Calculated properties

When Ca2 O4 Zr1 (space group Pbam, #55) is calculated with DFT (r2SCAN), the net spin moment is 0.0 μB/atom.
We ran r2SCAN+rVV10 on Pd1 Sc1 Te3 (space group C2/m, #12) and found that its ΔH_f is -0.8 eV per atom.
When Nb2Ni3Se8 (space group Pbam) is calculated with DFT (r2SCAN), the B/G is 1.28, the v_l is 3.31 km s⁻¹, the transverse sound velocity is 2.05 km s⁻¹, the average sound speed v_avg is 2.26 km s⁻¹, the T_D is 242 K and the κ_min is 0.53 W/m-K.
We ran DFT (r2SCAN) on Hf5O2N5 (space group C2/m) and found that its V/N is 12 Å³/atom.
When Fe1 Ni9 Sb2 (space group P4/mmm, #123) is calculated with DFT (r2SCAN), the largest spin magnetic moment in an atom-centered sphere is 3.25 μ_B.
We ran DFT (r2SCAN) on Ba2 Ge2 Ni1 P5 (space group P4/nmm, #129) and found that its ΔH_f is -0.4 eV per atom.
When Ba2 Ga1 Ge1 N1 (space group P2_1/m, #11) is calculated with r2SCAN+rVV10, the Ba-projected mean phonon frequency is 87 cm⁻¹, the Ga-projected mean phonon frequency is 172 cm⁻¹, the Ge-projected mean phonon frequency is 133 cm⁻¹ and the N-projected mean phonon frequency is 340 cm⁻¹.
When holes in Al2 Sb2 Sr1 (space group R-3m, #166) is calculated with r2SCAN+SOC (remark: The undoped crystal's own electrons and holes change the coefficient by 10 μV/K or more up to 10¹⁸ per cm³ at 300 K, up to 10¹⁹ at 600 K and up to 10¹⁹ at 900 K, and the second set's often at heavier doping and lower temperature too. Those values, of which some even have their sign reversed, hang on the gap, and on giving electrons and holes the same relaxation time. r2SCAN usually makes a gap too narrow. HSE06 gives these bands a gap of 0.29 eV), the max. power factor/τ (T = 300 K) is 1.9 ×10¹⁰ W/(m K² s), the max. power factor/τ (T = 600 K) is 5.1 ×10¹⁰ W/(m K² s) and the max. power factor/τ (T = 900 K) is 9.9 ×10¹⁰ W/(m K² s).
When Cl3 Li1 Na1 Tl1 (space group P2_1/m, #11) is calculated with r2SCAN+rVV10, the occupation n_6s per Tl atom is 1.9, the thallium 6s band centre (filled states only, valence band top at zero) is -2.88 eV, the occupation n_6p per Tl atom is 0.7, the occupation n_3p per Cl atom is 5.7 and the chlorine 3p band centre (filled states only, valence band top at zero) is -1.72 eV.
We ran r2SCAN+rVV10 on the BaF2 (111)/graphene interface (remark: this method missed its lab check) and found that its out-of-plane static dielectric constant of the film material (bulk value) is 7.33 and its high-frequency relative permittivity ε_∞ of the film's bulk crystal along the interface normal is 2.30.
In experiments on TaIr3 (Pm-3m) at ambient pressure, the volume is 14.67 Å³/atom (diffraction). We ran hybrid DFT (HSE06) on L12 TaIr3 (at a pressure of 2 GPa) and found that its V/N is 15 Å³/atom.
We ran DFT (r2SCAN) on In(NO3)3 (space group Cc) and found that its energy separation between the two highest valence bands is 0.07 eV.
When a-Si–B–O (27 at.% Si, 7.6 at.% B and 65.4 at.% O) is calculated with r2SCAN+rVV10 (remark: a learned potential made the glass), the compressional wave velocity is 5.41 km s⁻¹ and the transverse elastic wave velocity is 3.22 km s⁻¹.
We ran DFT (r2SCAN) on Ag8 Ba1 (space group Cmmm, #65) and found that its ΔH_f is 0.0 eV per atom.
When Al7 Ca2 Gd4 N1 O23 Si3 (space group C2, #5) is calculated with DFT (r2SCAN), the shear modulus is 104 GPa and the Young's modulus E is 261 GPa.
When Cr1 O6 V2 (space group P2_1, #4) is calculated with r2SCAN+U, the calculated density is 4.64 g/cm3 and the formation energy ΔE_cp relative to the most competing phases is 26 meV atom⁻¹.